| Formula | Symmetry | System | Theory | Remark | Calculated E_gap [eV] | measured |
|---|---|---|---|---|---|---|
| DyHfN2I | No. 156 | - | hybrid DFT (HSE06) | 4f levels left out | 2.03 | - |
| ZrPd2P2 | P-3m1 | - | DFT (r2SCAN) | - | 0.00 | - |
| In2AlN3 | Cmc21 | - | GW (G0W0 from r2SCAN) | - | 2.20 | - |
| yttrium oxysulphide | No. 194 | - | sX-LDA | - | 3.49 | Y2O2S (P-3m1): band gap = 4.8 eV |
| C2H6Mg | No. 14 | - | HSE06+D3(BJ) | - | 3.58 | - |
| RbPdCr2O8 | No. 147 | - | hybrid DFT (HSE06) | - | 1.71 | - |
| molybdenum dinitride | No. 187 | - | hybrid DFT (HSE06) | - | 1.25 | - |
| K2PaTe3 | C2/m | - | hybrid DFT (HSE06) | - | 2.58 | - |
| MgCu2SiSeTe3 | Cm | +2.25% biaxial strain in the (001) plane | hybrid DFT (HSE06) | - | 1.55 | - |
| Ba2Sr(BO3)2 | No. 12 | - | hybrid DFT (HSE06) | - | 5.33 | - |
| LaYSb | P4/nmm | - | hybrid DFT (HSE06) | - | 0.00 | - |
| InAlPSb | No. 25 | under an applied pressure of 1.5 GPa | PBEsol+D3 | - | 0.41 | - |
| VRh2Pt | No. 40 | - | r2SCAN+D3(BJ)-ATM+SOC | - | 0.00 | - |
| Sr2ZnSn2OS6 | No. 113 | - | r2SCAN+rVV10, corrected for spin-orbit coupling | - | 2.46 | band gap = 3.52 eV (tetragonal) |
| Ta2MoRu8Ni | No. 156 | - | DFT (PBEsol) | - | 0.00 | - |
| LiAgAl2Sn2Se8 | No. 44 | [001] axis strained uniaxially by +1.5% | PBEsol+D3(BJ) | - | 0.15 | - |
| Ba4In2O | No. 141 | - | HISS | - | 0.00 | - |
| InS | Pnnm | - | DFT (r2SCAN) | - | 1.79 | band gap = 1.9 eV (single crystal, 300 K, optical measurements) |
| ThZr2N4 | No. 63 | - | hybrid DFT (HSE06) | - | 0.45 | - |
| CoCrAs2 | Pmn21 | - | HISS | - | 0.00 | - |
| zinc aluminum telluride | No. 82 | - | hybrid DFT (HSE06) | - | 2.45 | - |
| LiAgGa2Te4 | I-4 | - | DD-RSH-CAM with spin-orbit coupling | - | 2.10 | - |
| W2Al | No. 194 | - | vdW-DF-cx | - | 0.00 | - |
| Zr2Pt2InBi | I-42d | - | hybrid DFT (HSE06) | - | 1.17 | - |